We ran r²SCAN on weberite-type Sm$_{3}$TaO$_{7}$ in Cmcm (remark: 4f levels left out) and found that its theoretical energy band gap is 4.03 eV.
When Cd$_{2}$IrO$_{4}$ in P2/m (lattice fixed to that of Mn$_{2}$IrO$_{4}$) is calculated with HSE06 (remark: doubtful), the theoretical energy band gap is 0.33 eV.
We ran PBEsol on DyPtSb in I-4m2 and found that its theoretical energy band gap is 0.00 eV.
When RbHf2N3 in I4/mmm is calculated with HSE06, the theoretical energy band gap is 2.39 eV.
When BaAg$_{2}$HfF$_{8}$ in P2/m is calculated with HSE06, the theoretical energy band gap is 4.34 eV.
When BiSb$_{3}$S$_{6}$ in P2$_{1}$/m is calculated with r2SCAN+rVV10, the theoretical energy band gap is 0.98 eV.
We ran HSE06 on Sr$_{2}$Zn$_{3}$ in P-3m1 and found that its theoretical energy band gap is 0.00 eV.
Measurements on unstrained TiSe2 (1T, normal (undistorted) phase, P-3m1) find a band gap of 0.08 eV (single crystal, ARPES). When TiSe2 in P63mc (-2% biaxial strain in the (0001) plane) is calculated with HSE06+D3(BJ), the theoretical energy band gap is 0.00 eV.
When Al$_{6}$W$_{3}$O$_{16}$ in P-1 is calculated with r2SCAN+U, the theoretical energy band gap is 1.09 eV.
We ran r²SCAN on VFeSb in F-43m and found that its theoretical energy band gap is 0.00 eV.
We ran HSE06 on ordered Hf$_{0.5}$Zr$_{0.5}$TaV$_{2}$Ge$_{2}$ in I4mm and found that its theoretical energy band gap is 0.00 eV.
When CdTiO3 (R-3) is measured, the band gap is 4.03 eV (film, 174.85 nm, UV-Vis transmission). We ran GW (G0W0@r2SCAN) on ilmenite-type CdTiO$_{3}$ and found that its theoretical energy band gap is 4.85 eV.
When TlMg$_{2}$In$_{2}$Cl$_{7}$ in C2/m is calculated with r2SCAN+rVV10, the theoretical energy band gap is 3.44 eV.
When ordered Sr$_{2}$NI$_{0.5}$Br$_{0.5}$ in R-3m is calculated with HSE06, the theoretical energy band gap is 2.88 eV.
We ran HSE06 on Sr5Mn3O12F in P63/m and found that its theoretical energy band gap is 3.57 eV.
When KB$_{3}$N$_{2}$H$_{12}$ in Cmcm is calculated with HSE06, the theoretical energy band gap is 6.72 eV.